* KO3Br (No. 160): PBEsol min. optical phonon freq. at Γ (imag. as negative) 99.35 cm-1, linear CTE α_avg (300 K) 49.28 ×10⁻⁶ K⁻¹, α_⊥c(300 K) 70.81 ×10⁻⁶ K⁻¹, c-axis coefficient of thermal expansion (CTE) at room temperature 6.231 ×10⁻⁶ K⁻¹, Grüneisen parameter at room temperature 1.378, isobaric heat capacity at room temperature 107.75 J/(mol K) [measured: heat capacity = 105.2 J/(mol K) (298 K)]
* AuGa2 (Fm-3m): PET-OMAD-S (machine-learned potential) min. optical phonon freq. at Γ (imag. as negative) 140.4 cm-1, linear CTE α_avg (300 K) 15.38 ×10⁻⁶ K⁻¹, Grüneisen parameter at room temperature 1.815, isobaric heat capacity at room temperature 74.40 J/(mol K), S(298.15 K) 128.49 J/(mol K)
* Cr3Ga (Pm-3n): PBEsol min. optical phonon freq. at Γ (imag. as negative) 146.2 cm-1, linear CTE α_avg (300 K) 7.535 ×10⁻⁶ K⁻¹, Grüneisen parameter at room temperature 1.694, isobaric heat capacity at room temperature 91.24 J/(mol K), S(298.15 K) 94.16 J/(mol K)
* anatase (titania) (TiO2), at 2.5 GPa: PBEsol min. optical phonon freq. at Γ (imag. as negative) 146.8 cm-1, linear CTE α_avg (300 K) 4.436 ×10⁻⁶ K⁻¹, Grüneisen parameter at room temperature 0.901, isobaric heat capacity at room temperature 55.68 J/(mol K), S(298.15 K) 51.15 J/(mol K) [measured: TiO2 (anatase, I41/amd) at ambient pressure: linear thermal expansion coefficient = 10.2 10⁻⁶/K (polycrystal), heat capacity = 56.7 J/(mol K) (298 K), standard entropy = 49.9 J/(mol K) (298 K); TiO2 (rutile, P42/mnm) at ambient pressure: Grüneisen parameter = 1.72 (298 K, thermal, from Hill average bulk modulus, ultrasonic pulse)]
* fluorite cadmium(II) fluoride (CdF2), at 10 GPa: PET-OMAD-S (machine-learned potential) min. optical phonon freq. at Γ (imag. as negative) 270.5 cm-1, linear CTE α_avg (300 K) 10.91 ×10⁻⁶ K⁻¹, Grüneisen parameter at room temperature 1.716, isobaric heat capacity at room temperature 66.36 J/(mol K), S(298.15 K) 75.30 J/(mol K) [measured: CdF2 (Fm-3m) at ambient pressure: Grüneisen parameter = 2.45, heat capacity = 66.9 J/(mol K) (298.15 K), standard entropy = 77.4 J/(mol K) (single crystal, 298 K); CdF2 (fluorite, Fm-3m) at ambient pressure: linear thermal expansion coefficient = 19 10⁻⁶/K]
* defect chalcopyrite zinc selenogallate (ZnGa2Se4): PBEsol min. optical phonon freq. at Γ (imag. as negative) 77.33 cm-1, linear CTE α_avg (300 K) 8.472 ×10⁻⁶ K⁻¹, Grüneisen parameter at room temperature 0.656, isobaric heat capacity at room temperature 165.90 J/(mol K), S(298.15 K) 253.82 J/(mol K) [measured: ZnGa2Se4 (phase not stated): heat capacity = 166.6 J/(mol K) (300 K, smoothed values)]
* ordered In0.25Al0.75As (No. 215): PBEsol min. optical phonon freq. at Γ (imag. as negative) 66.28 cm-1, linear CTE α_avg (300 K) 4.252 ×10⁻⁶ K⁻¹, Grüneisen parameter at room temperature 0.558, isobaric heat capacity at room temperature 45.20 J/(mol K), S(298.15 K) 60.96 J/(mol K)
* inverse perovskite Ba3PbO (Pm-3m): PBEsol min. optical phonon freq. at Γ (imag. as negative) 40.79 cm-1, linear CTE α_avg (300 K) 15.85 ×10⁻⁶ K⁻¹, Grüneisen parameter at room temperature 1.506, isobaric heat capacity at room temperature 123.85 J/(mol K), S(298.15 K) 246.40 J/(mol K)
* alpha-Ti (P63/mmc): PBEsol min. optical phonon freq. at Γ (imag. as negative) 126.7 cm-1, linear CTE α_avg (300 K) 7.452 ×10⁻⁶ K⁻¹, Grüneisen parameter at room temperature 1.105, isobaric heat capacity at room temperature 24.31 J/(mol K), S(298.15 K) 31.73 J/(mol K) [measured: linear thermal expansion coefficient = 8.2 10⁻⁶/K (α (hcp), 273 to 373 K), Grüneisen parameter = 1.18 (at normal volume (V/V0 = 1)), heat capacity = 25.02 J/(mol K) (α, 298 K), standard entropy = 30.7 J/(mol K) (hexagonal, 298 K)]
* C15 NaPt2: PET-OMAD-S (machine-learned potential) min. optical phonon freq. at Γ (imag. as negative) 72.37 cm-1, linear CTE α_avg (300 K) 9.280 ×10⁻⁶ K⁻¹, Grüneisen parameter at room temperature 1.683, isobaric heat capacity at room temperature 72.69 J/(mol K), S(298.15 K) 111.81 J/(mol K)
* chalcopyrite copper aluminum sulfide (CuAlS2): PBEsol min. optical phonon freq. at Γ (imag. as negative) 81.64 cm-1, linear CTE α_avg (300 K) 6.149 ×10⁻⁶ K⁻¹, Grüneisen parameter at room temperature 0.844, isobaric heat capacity at room temperature 86.84 J/(mol K), S(298.15 K) 107.00 J/(mol K)
* WC-type TaC (P-6m2): PBEsol min. optical phonon freq. at Γ (imag. as negative) 503.6 cm-1, linear CTE α_avg (300 K) 6.422 ×10⁻⁶ K⁻¹, α_⊥c(300 K) 6.128 ×10⁻⁶ K⁻¹, c-axis coefficient of thermal expansion (CTE) at room temperature 7.010 ×10⁻⁶ K⁻¹, Grüneisen parameter at room temperature 2.011, isobaric heat capacity at room temperature 40.76 J/(mol K) [measured: TaC (Fm-3m): linear thermal expansion coefficient = 6.46 10⁻⁶/K, linear thermal expansion coefficient = 6.3 10⁻⁶/K (mean); TaC (fcc, Fm-3m): linear thermal expansion coefficient = 6.29 10⁻⁶/K; TaC (rock salt (B1), Fm-3m): heat capacity = 36.76 J/(mol K) (298 K)]
* geikielite (MgTiO3) (R-3): PET-OMAD-S (machine-learned potential) min. optical phonon freq. at Γ (imag. as negative) 214.9 cm-1, linear CTE α_avg (300 K) 8.667 ×10⁻⁶ K⁻¹, Grüneisen parameter at room temperature 1.428, isobaric heat capacity at room temperature 93.70 J/(mol K), S(298.15 K) 76.45 J/(mol K) [measured: linear thermal expansion coefficient = 9.2 10⁻⁶/K (313 to 673 K, commercial dielectric ceramic grade), heat capacity = 91.88 J/(mol K) (298 K), standard entropy = 74.6 J/(mol K) (geikelite, 298.15 K)]
* CdZnSSe (No. 156): PBEsol min. optical phonon freq. at Γ (imag. as negative) 44.49 cm-1, linear CTE α_avg (300 K) 5.227 ×10⁻⁶ K⁻¹, α_⊥c(300 K) 7.018 ×10⁻⁶ K⁻¹, c-axis coefficient of thermal expansion (CTE) at room temperature 1.644 ×10⁻⁶ K⁻¹, Grüneisen parameter at room temperature 0.562, isobaric heat capacity at room temperature 94.16 J/(mol K)
* dolomite CaMgC2O6 (R-3): PET-OMAD-S (machine-learned potential) min. optical phonon freq. at Γ (imag. as negative) 142.7 cm-1, linear CTE α_avg (300 K) 8.584 ×10⁻⁶ K⁻¹, Grüneisen parameter at room temperature 0.924, isobaric heat capacity at room temperature 158.1 J/(mol K), S(298.15 K) 160.6 J/(mol K) [measured: linear thermal expansion coefficient = 10.3 10⁻⁶/K (dolomite, 293 to 473 K), Grüneisen parameter = 1.06 (dolomite, 298 K), heat capacity = 157.78 J/(mol K) (dolomite, 298 K), standard entropy = 155 J/(mol K) (hexagonal)]
* GaScIn2N4 (No. 166): PBEsol min. optical phonon freq. at Γ (imag. as negative) 88.33 cm-1, linear CTE α_avg (300 K) 11.63 ×10⁻⁶ K⁻¹, α_⊥c(300 K) 12.15 ×10⁻⁶ K⁻¹, c-axis coefficient of thermal expansion (CTE) at room temperature 10.58 ×10⁻⁶ K⁻¹, Grüneisen parameter at room temperature 2.301, isobaric heat capacity at room temperature 167.76 J/(mol K)
* Be (beryllium) (No. 194): PET-OMAD-S (machine-learned potential) min. optical phonon freq. at Γ (imag. as negative) 466.4 cm-1, linear CTE α_avg (300 K) 12.82 ×10⁻⁶ K⁻¹, α_⊥c(300 K) 13.91 ×10⁻⁶ K⁻¹, c-axis coefficient of thermal expansion (CTE) at room temperature 10.63 ×10⁻⁶ K⁻¹, Grüneisen parameter at room temperature 1.380, isobaric heat capacity at room temperature 15.92 J/(mol K) [measured: linear thermal expansion coefficient = 11 10⁻⁶/K (α, hcp, polycrystal, 298 K, mean for random texture), linear thermal expansion coefficient = 12 10⁻⁶/K (α, hcp, in the basal plane, 293 K), linear thermal expansion coefficient = 11 10⁻⁶/K (along c, 291 to 593 K, X-ray diffraction), Grüneisen parameter = 1.16, heat capacity = 16.443 J/(mol K) (hexagonal, 298 K)]
* orthorhombic calcium dichloride (CaCl2) (No. 58): PBEsol min. optical phonon freq. at Γ (imag. as negative) 41.59 cm-1, linear CTE α_avg (300 K) 22.95 ×10⁻⁶ K⁻¹, Grüneisen parameter at room temperature 1.032, isobaric heat capacity at room temperature 72.42 J/(mol K), S(298.15 K) 111.51 J/(mol K) [measured: linear thermal expansion coefficient = 22.3 10⁻⁶/K (300 to 463 K), heat capacity = 72.9 J/(mol K) (298.15 K, evaluated compilation), standard entropy = 104.6 J/(mol K) (hydrophilite, 298.15 K)]
* MgGeSe3 (No. 148): PET-OMAD-S (machine-learned potential) min. optical phonon freq. at Γ (imag. as negative) 73.56 cm-1, linear CTE α_avg (300 K) 10.94 ×10⁻⁶ K⁻¹, Grüneisen parameter at room temperature 1.119, isobaric heat capacity at room temperature 119.50 J/(mol K), S(298.15 K) 175.35 J/(mol K)
* L21 HfAu2In: PBEsol min. optical phonon freq. at Γ (imag. as negative) 86.17 cm-1, linear CTE α_avg (300 K) 12.57 ×10⁻⁶ K⁻¹, Grüneisen parameter at room temperature 2.555, isobaric heat capacity at room temperature 101.68 J/(mol K), S(298.15 K) 196.20 J/(mol K)
* YTaO4 (yttrium orthotantalate) (No. 141): PET-OMAD-S (machine-learned potential) min. optical phonon freq. at Γ (imag. as negative) 75.35 cm-1, linear CTE α_avg (300 K) 4.259 ×10⁻⁶ K⁻¹, Grüneisen parameter at room temperature 0.763, isobaric heat capacity at room temperature 117.36 J/(mol K), S(298.15 K) 141.48 J/(mol K) [measured: YTaO4 (C2/c): linear thermal expansion coefficient = 10 10⁻⁶/K (polycrystal, 298 to 1673 K, push-rod dilatometry); YTaO4 (M' monoclinic, P2/c): standard entropy = 115.6 J/(mol K) (powder, 298 K, cryogenic heat capacity measurements)]
* AlB2-type vanadium diboride (VB2): PBEsol min. optical phonon freq. at Γ (imag. as negative) 485.1 cm-1, linear CTE α_avg (300 K) 5.377 ×10⁻⁶ K⁻¹, α_⊥c(300 K) 3.418 ×10⁻⁶ K⁻¹, c-axis coefficient of thermal expansion (CTE) at room temperature 9.293 ×10⁻⁶ K⁻¹, Grüneisen parameter at room temperature 1.465, isobaric heat capacity at room temperature 45.57 J/(mol K) [measured: linear thermal expansion coefficient = 7.5 10⁻⁶/K (AlB2 type), linear thermal expansion coefficient = 4.7 10⁻⁶/K (in the basal plane, 300 K, high-temperature X-ray powder diffraction), linear thermal expansion coefficient = 7.5 10⁻⁶/K (293 to 1273 K), heat capacity = 46.98 J/(mol K) (AlB2 type)]
* LiMgRhSn (No. 216): PBEsol min. optical phonon freq. at Γ (imag. as negative) 148.2 cm-1, linear CTE α_avg (300 K) 14.28 ×10⁻⁶ K⁻¹, Grüneisen parameter at room temperature 1.765, isobaric heat capacity at room temperature 93.60 J/(mol K), S(298.15 K) 121.48 J/(mol K)
* AlB2-type niobium diboride (NbB2) (No. 191): PET-OMAD-S (machine-learned potential) min. optical phonon freq. at Γ (imag. as negative) 402.5 cm-1, linear CTE α_avg (300 K) 8.291 ×10⁻⁶ K⁻¹, α_⊥c(300 K) -4.109 ×10⁻⁶ K⁻¹, c-axis coefficient of thermal expansion (CTE) at room temperature 33.09 ×10⁻⁶ K⁻¹, Grüneisen parameter at room temperature 2.056, isobaric heat capacity at room temperature 50.70 J/(mol K) [measured: linear thermal expansion coefficient = 8 10⁻⁶/K, linear thermal expansion coefficient = 5.51 10⁻⁶/K (polycrystal, in the basal plane, 298 to 1023 K, high-temperature X-ray diffraction), linear thermal expansion coefficient = 8.4 10⁻⁶/K (along c), heat capacity = 48 J/(mol K) (hexagonal)]
* α-ditantalum carbide (Ta2C): PBEsol min. optical phonon freq. at Γ (imag. as negative) 128.8 cm-1, linear CTE α_avg (300 K) 4.194 ×10⁻⁶ K⁻¹, α_⊥c(300 K) 4.353 ×10⁻⁶ K⁻¹, c-axis coefficient of thermal expansion (CTE) at room temperature 3.876 ×10⁻⁶ K⁻¹, Grüneisen parameter at room temperature 1.417, isobaric heat capacity at room temperature 59.91 J/(mol K) [measured: linear thermal expansion coefficient = 7.8 10⁻⁶/K, heat capacity = 60.95 J/(mol K) (298.15 K)]
* beta-lead difluoride (PbF2): PBEsol min. optical phonon freq. at Γ (imag. as negative) 109.3 cm-1, linear CTE α_avg (300 K) 27.17 ×10⁻⁶ K⁻¹, isobaric heat capacity at room temperature 75.60 J/(mol K), S(298.15 K) 111.75 J/(mol K) [measured: linear thermal expansion coefficient = 25.4 10⁻⁶/K (295 K, X-ray diffraction), heat capacity = 74.27 J/(mol K) (beta, 298.15 K), standard entropy = 114.4 J/(mol K) (beta, 298.15 K)]
* wurtzite CuI (P63mc): PBEsol min. optical phonon freq. at Γ (imag. as negative) 38.27 cm-1, linear CTE α_avg (300 K) 13.55 ×10⁻⁶ K⁻¹, α_⊥c(300 K) 14.41 ×10⁻⁶ K⁻¹, Grüneisen parameter at room temperature 1.291, isobaric heat capacity at room temperature 49.32 J/(mol K), S(298.15 K) 89.00 J/(mol K) [measured: CuI (F-43m): linear thermal expansion coefficient = 19.2 10⁻⁶/K, heat capacity = 54.06 J/(mol K) (298.15 K), standard entropy = 96.7 J/(mol K) (298 K)]
* α-GeTe (R3m): PET-OMAD-S (machine-learned potential) min. optical phonon freq. at Γ (imag. as negative) 76.54 cm-1, linear CTE α_avg (300 K) 11.94 ×10⁻⁶ K⁻¹, α_⊥c(300 K) 18.96 ×10⁻⁶ K⁻¹, c-axis coefficient of thermal expansion (CTE) at room temperature -2.108 ×10⁻⁶ K⁻¹, Grüneisen parameter at room temperature 0.895, isobaric heat capacity at room temperature 49.22 J/(mol K) [measured: linear thermal expansion coefficient = 23 10⁻⁶/K (298 K), heat capacity = 51.88 J/(mol K) (298 K)]
* ordered InP0.75Sb0.25 (No. 215): PBEsol min. optical phonon freq. at Γ (imag. as negative) 52.14 cm-1, linear CTE α_avg (300 K) 4.833 ×10⁻⁶ K⁻¹, Grüneisen parameter at room temperature 0.611, isobaric heat capacity at room temperature 46.36 J/(mol K), S(298.15 K) 71.12 J/(mol K)
* Ga2BAs2Sb (No. 119): PET-OMAD-S (machine-learned potential) min. optical phonon freq. at Γ (imag. as negative) 63.04 cm-1, linear CTE α_avg (300 K) 6.791 ×10⁻⁶ K⁻¹, Grüneisen parameter at room temperature 0.860, isobaric heat capacity at room temperature 134.22 J/(mol K), S(298.15 K) 182.28 J/(mol K)
* Al2BP3 (No. 156): PET-OMAD-S (machine-learned potential) min. optical phonon freq. at Γ (imag. as negative) 89.51 cm-1, linear CTE α_avg (300 K) 3.089 ×10⁻⁶ K⁻¹, α_⊥c(300 K) 3.342 ×10⁻⁶ K⁻¹, c-axis coefficient of thermal expansion (CTE) at room temperature 2.585 ×10⁻⁶ K⁻¹, Grüneisen parameter at room temperature 0.478, isobaric heat capacity at room temperature 117.12 J/(mol K)
* ε-titanium dihydride (TiH2), at 3 GPa: PET-OMAD-S (machine-learned potential) min. optical phonon freq. at Γ (imag. as negative) 1178 cm-1, linear CTE α_avg (300 K) 6.826 ×10⁻⁶ K⁻¹, Grüneisen parameter at room temperature 1.488, isobaric heat capacity at room temperature 27.120 J/(mol K), S(298.15 K) 27.051 J/(mol K) [measured: TiH2 (Fm-3m) at ambient pressure: linear thermal expansion coefficient = 12.53 10⁻⁶/K (powder, 303 to 673 K, in-situ EXAFS); TiH2 (I4/mmm) at ambient pressure: heat capacity = 30.3 J/(mol K) (298.15 K), standard entropy = 29.7 J/(mol K) (298.15 K)]